DFT results

V3S2Se4 in P-3m1, no. 164 by r2SCAN+D3(BJ) (remark: without LO-TO splitting) => maximum zone-center phonon frequency (no LO-TO splitting) 375 1/cm
CaBi2FeO6 in R3 by r2SCAN+U (remark: without LO-TO splitting) => maximum zone-center phonon frequency (no LO-TO splitting) 559 1/cm
10H-SiC in P3m1 by r²SCAN (remark: without LO-TO splitting) => maximum zone-center phonon frequency (no LO-TO splitting) 965 1/cm; vs expt.: SiC (3-layer polytype, F-43m): highest zone-centre phonon = 795 cm⁻¹ (Raman)
tantalum monosulfide in P6_3/mmc, no. 194 by HSE06 (remark: without LO-TO splitting) => maximum zone-center phonon frequency (no LO-TO splitting) 393 1/cm
YAgS2 in P3m1, no. 156 by r²SCAN (remark: without LO-TO splitting) => maximum zone-center phonon frequency (no LO-TO splitting) 320 1/cm
MgCd2Sn2Te5 in R-3m, no. 166 by PBEsol (remark: without LO-TO splitting) => maximum zone-center phonon frequency (no LO-TO splitting) 213 1/cm
Al5As2P3 in R3m by PBEsol (remark: without LO-TO splitting) => maximum zone-center phonon frequency (no LO-TO splitting) 453 1/cm
CuAu-ordered CGSe by PBEsol (remark: without LO-TO splitting) => maximum zone-center phonon frequency (no LO-TO splitting) 257 1/cm; vs expt.: CuGaSe2 (I-42d): highest zone-centre phonon = 257 cm⁻¹ (polarised infrared reflectivity)
Mg2SnGeN4 in I-4, no. 82 by r²SCAN (remark: without LO-TO splitting) => maximum zone-center phonon frequency (no LO-TO splitting) 711 1/cm
plumbic oxide in Pnnm, no. 58, at 3 GPa by MACE-MPA-0 (machine-learned potential) (remark: doubtful; without LO-TO splitting) => maximum zone-center phonon frequency (no LO-TO splitting) 615 1/cm; vs expt.: PbO2 (P42/mnm) at ambient pressure: highest zone-centre phonon = 653 cm⁻¹ (Raman)
NaGaSSe in I2_12_12_1, no. 24 by r²SCAN (remark: without LO-TO splitting) => maximum zone-center phonon frequency (no LO-TO splitting) 358 1/cm
Ba3As2O in Pbam, no. 55 by r2SCAN+rVV10 (remark: without LO-TO splitting) => maximum zone-center phonon frequency (no LO-TO splitting) 298 1/cm